First-principles data

| compound | symmetry | system | method | remark | result | experimental value |
|---|---|---|---|---|---|---|
| orthorhombic YMoN$_{3}$ | Pnma | - | r2SCAN | - | density 5.13 g/cm³; cohesive energy 5.94 eV/atom | - |
| tetragonal ZrFeIr$_{4}$ | I4/mmm | double counting: fixed, kelvin: 600 | PBEsol+DMFT at 600 K with a fixed double counting, paramagnetic | - | paramagnet's gap by DMFT 0.0 eV; mass enhancement by DMFT 2.8; electronic heat capacity coefficient γ by DMFT, per formula unit 39.3 mJ/(mol K²); paramagnet's largest lasting local moment along one axis by DMFT 2.0 μB; largest instantaneous local moment along one axis by DMFT 2.48 μB | - |
| monoclinic Rb$_{2}$MgGeBr$_{6}$ | P2$_{1}$ | - | r²SCAN+rVV10 | - | formation energy -1.5 eV per atom | - |
| monoclinic KLuP$_{2}$S$_{6}$ | P2$_{1}$ | - | r2SCAN | - | magnetic moment 0.0 μB per atom | - |
| Ge$_{2}$SbScSe$_{5}$ | - | two-dimensional crystal, biaxial strain ε$_{∥}$ = +1% | PBEsol | doubtful | hole mass (harmonic mean over directions) 0.281 m_e | - |
| rhombohedral AgI$_{2}$Br$_{2}$ | R-3m | - | vdW-DF3-opt2 | - | density 5.23 g/cm³; energy above competing phases 31 meV/atom; states at Fermi level 0.96 per eV per atom | - |
| tetragonal LaMn$_{2}$Si$_{2}$ | I4/mmm | - | PBE | - | formation energy -0.5 eV per atom | - |
| orthorhombic ordered W$_{0.5}$Mo$_{0.5}$O$_{3}$ | Pmn2$_{1}$ | two-dimensional crystal, 2-layer stack | rev-vdW-DF2 | - | cleavage energy 0.3 J/m² | - |
| hexagonal Li$_{2}$Co$_{3}$NbO$_{8}$ | P6$_{3}$mc | - | r²SCAN+U | - | formation energy -1.9 eV per atom | - |
| tetragonal SrGa$_{7}$ | P4/mmm | - | PBEsol with the coupling to phonons | - | Sommerfeld coefficient γ 6.54 mJ/(mol K²) | - |
| monoclinic CsCr$_{2}$F$_{6}$ | C2/m | - | r²SCAN+U | - | calculated band gap 0.0 eV | - |
| bulk Janus 3R-MoSSe | - | two-dimensional crystal, 2-layer stack | MACE-MPA-0+D3(BJ) (machine-learned potential) | - | cleavage energy 0.6 J/m² | - |
| rhombohedral Pm$_{2}$GeBr$_{2}$ | R-3m | - | optB86b-vdW | - | formation energy -1.5 eV per atom | - |
| cubic CrMnOsAl | F-43m | - | r2SCAN | - | density 9.88 g/cm³; energy above competing phases 80 meV/atom; cohesive energy 4.80 eV/atom; states at Fermi level 0.58 per eV per atom | - |
| TiTaCu2 | Fm-3m | on the lattice of TiTaMo2 | WC | - | calculated band gap 0.0 eV | - |
| ZnGeN2 | R-3m | +1% biaxial strain in the (0001) plane | PBEsol | - | volume 10 Å³ per atom | unstrained ZnGeN2 (Pna21): volume = 11.40 Å³/atom (diffraction) |
| orthorhombic RaBaPb$_{2}$ | Amm2 | - | r2SCAN | - | formation energy -0.7 eV per atom | - |
| Ag2 As1 S4 Tm1 | Cm, no. 8 | - | r²SCAN+rVV10 | 4f moments left out | magnetic moment 0.0 μB per atom | - |
| NaCl-type cesium iodide | - | - | PBEsol | - | shear modulus (Hill average) 4.43 GPa; Young's modulus (Hill average) 11.58 GPa; elastic constant C11 24.95 GPa; elastic constant C12 2.56 GPa; elastic constant C44 2.10 GPa | CsI (Pm-3m): shear modulus = 7.4 GPa (298 K, Hill average of single-crystal elastic constants, ultrasonic); CsI (cubic, Pm-3m): Young's modulus = 18 GPa (293 K, polycrystal average from single-crystal data) |
| tetragonal Ba$_{3}$In$_{2}$O$_{5}$F$_{2}$ | I4/mmm | Cd incorporated on the In sublattice, 1 of 4 replaced | PBEsol | - | substitution energy 2.6 eV | - |
| tetragonal Li$_{2}$CaSi (110) surface | P4/mmm | thickness t = 7.5 Å | PBEsol | doubtful | density of states within about 0.2 eV of the Fermi level 0.666 states/eV per atom | - |
| SrAlSiH | P3m1 | - | r²SCAN+rVV10 | - | formation energy -0.5 eV per atom | - |
| zinc-blende aluminum phosphide | - | biaxially strained by +2% in the (001) plane | GW (G0W0@PBE) | - | calculated smallest direct gap 3.889 eV | unstrained AlP (zincblende, F-43m): smallest direct gap = 3.63 eV (at zone centre, extrapolated to 0 K) |
| monoclinic Tl$_{3}$BiI$_{6}$ | C2/m | - | r²SCAN+rVV10 | - | volume 42 Å³ per atom | - |